Simulation summary

According to r2SCAN+rVV10, P6_422 TaSi2(10-10) on Pm-3m Ca3SnO(110), lattice match 2 has a shortest nearest-neighbor distance across the interface of 1.98 angstrom and a potential step due to the interface dipole of 1.68 eV.

At the r2SCAN + spin-orbit coupling level, V2RuB2 in P4/mbm, #127 shows a spin magnetisation of 0.13 T.

According to DFT-r2SCAN, Th4Ge3N2 in C2/m, #12 has a Th-6d N(EF) per eV per Th atom of 0.13, a Th-5f N(EF) per eV per Th atom of 0.043, a Ge-4s N(EF) per eV per Ge atom of 0.006, a Ge-4p N(EF) per eV per Ge atom of 0.078 and a N-2p N(EF) per eV per N atom of 0.013.

According to DFT-r2SCAN, Hf5NbIn2 in I4/mmm, #139 has a Hf 5d PDOS per atom integrated over occupied states of 3.0, an occupied Hf 5d band centre relative to EF of -1.77 eV, a Nb 4d PDOS per atom integrated over occupied states of 4.2, an occupied Nb 4d band centre relative to EF of -1.87 eV, an In 5s PDOS per atom integrated over occupied states of 1.0 and an occupied In 5s band centre relative to EF of -6.21 eV.

According to HSE06 + spin-orbit coupling, a GaN/Ga0.8125Al0.1875N heterostructure on a (0001) GaN substrate has an electron barrier from the first layer into the second layer of 0.202 eV, a computed energy gap of the first layer of 3.22 eV and a computed energy gap of the second layer of 3.57 eV.

According to r2SCAN+rVV10, Cs2TlVSe4 in I-42m, #121 has an EFG tensor eigenvalue Vzz for Cs of -11.3 ×10²¹ V/m², a ηQ(Cs) of 0.67, a Cs quadrupolar coupling magnitude of 0.939 MHz, a highest NQR transition frequency for Cs of 0.192 MHz, an EFG tensor eigenvalue Vzz for Tl of -13.6 ×10²¹ V/m² and a ηQ(Tl) of 0.00.

At the r2SCAN+rVV10 level, Tl2AgNp2Se6 in P-1, #2 shows a nearest-neighbour Ag–Se distance of 2.72 angstrom, a nearest-neighbour Np–Se distance of 2.80 angstrom and a nearest-neighbour Tl–Se distance of 3.13 angstrom.

According to rigid-ion Morse (force field), Ca6GeO8 in Fm-3m, #225 has a longitudinal sound velocity vl (polycrystalline) of 7.601 km s⁻¹, a transverse acoustic velocity vT in polycrystalline form of 4.368 km s⁻¹ and a Debye temperature ΘD from the average sound velocity of 600.4 K.

At the r2SCAN+rVV10 with HSE06 band edges level, a film of P4_2/nmc HfO2(100) on F-43m ScAuSn(110) shows a hole barrier from the film into the substrate of -4.15 eV and an electron barrier from the substrate into the film of 2.00 eV.

At the r2SCAN+rVV10 shifted to the HSE06 gap level, KNaS3 in Cmc21 shows a computed onset energy in excess of the band gap Eg of 0.13 eV, an optical absorption edge at 10 μm⁻¹ (direct transitions only) of 3.29 eV, a linear absorption coefficient (direct transitions, 589 nm) of 0.00 per μm and an ideal solar cell efficiency for a 0.5 μm thick absorber with direct absorption only of 12.0 %.

According to DFT-r2SCAN, VFe5Rh6 in P2/m, #10 has a total magnetic moment per atom of 1.64 μB per atom.

At the r2SCAN+rVV10 level, C21H14N2OS in P-1 shows a distance to the convex hull of 220 meV atom⁻¹, a cohesion energy of 5.39 eV per atom and a density ρ of 1.45 g/cm3.

At the DFT-r2SCAN level, Bi2RuO6 in C2/m, #12 shows a total magnetic moment per atom of 0.00 μB per atom.

According to DFT-r2SCAN, Pa2N3H in C2/m, #12 has a H 1s PDOS per atom integrated over occupied states of 1.1 and a barycentre of the filled part of the H 1s band referenced to the valence band edge Ev of -3.22 eV.

At the r2SCAN+rVV10 level, Cs2GeS4 in C2/m, #12 shows a maximum phonon frequency of 488 cm⁻¹, an average phonon frequency of 173 cm⁻¹, a ΘD from the first moment of the phonon DOS of 333 K, a largest frequency gap in the phonon band structure of 74 cm⁻¹, a ZPE of 32.3 meV atom⁻¹ and a specific heat cv at 298 K of 0.343 J/(g K).

At the PBEsol+DMFT at 600 K with a fixed double counting, paramagnetic level, Ni2Pd6Te in I4/mmm, #139 (double counting: fixed, bands: pbesol, kelvin: 600) shows a paramagnetic DMFT band gap of 0.0 eV, a largest long-lived local moment along one axis in paramagnetic DMFT of 0.81 μB and a largest unscreened (instantaneous) local moment along one axis within DMFT of 1.07 μB.

At the r2SCAN+U level, Mn2O(PO4)2 in Pnma shows an energy offset ΔE to the next same-spin valence band of 0.00 eV.

According to MACE-MPA-0 (machine-learned potential), MgBeSi2As4 in I-4, #82 (-2% equibiaxial strain in (001)) has a strain energy per atom of 4.819 meV atom⁻¹ and a mean in-plane normal stress in the tension-positive convention of -1.768 GPa.

According to r2SCAN+U, inverse spinel NiCo2O4 in Imma, #74 has a ratio of bulk to shear moduli (K/G) of 2.71, a longitudinal speed of sound of 7.20 km s⁻¹, a shear wave velocity of 3.58 km s⁻¹, an average sound speed v_avg of 4.02 km s⁻¹, a Debye temperature θD of 568 K and a minimum phonon thermal conductivity of 1.8 W/(m K).

At the DFT-HSE06 level, scheelite HoVO4 (remark: 4f levels left out) shows a computed smallest direct gap of 4.46 eV. In the lab, HoVO4 (I41/amd) shows a band gap of 3.79 eV (optical absorption).

At the DFT-r2SCAN level, RbKSeO3 in P-3m1, #164 shows a computed smallest direct gap of 4.99 eV.

According to DFT-r2SCAN, Ni2Cu in Immm, #71 has a computed band gap of 0.00 eV.

At the HSE06 + spin-orbit coupling level, mobile holes (h⁺) in rhombohedral perovskite BaCeO3 shows a (PF/τ)_max (300 K, abs(S) ≥ 100 μV/K) of 11 ×10¹⁰ W/(m K² s).

At the r2SCAN + spin-orbit coupling level, Ti4MoAu3 in P4/mmm, #123 shows a magnetic hardness parameter √(K/(μ₀M_s²)) of 7.59, an upper bound on (BH)_max of 12 kJ/m³ and a spin magnetisation of 0.24 T.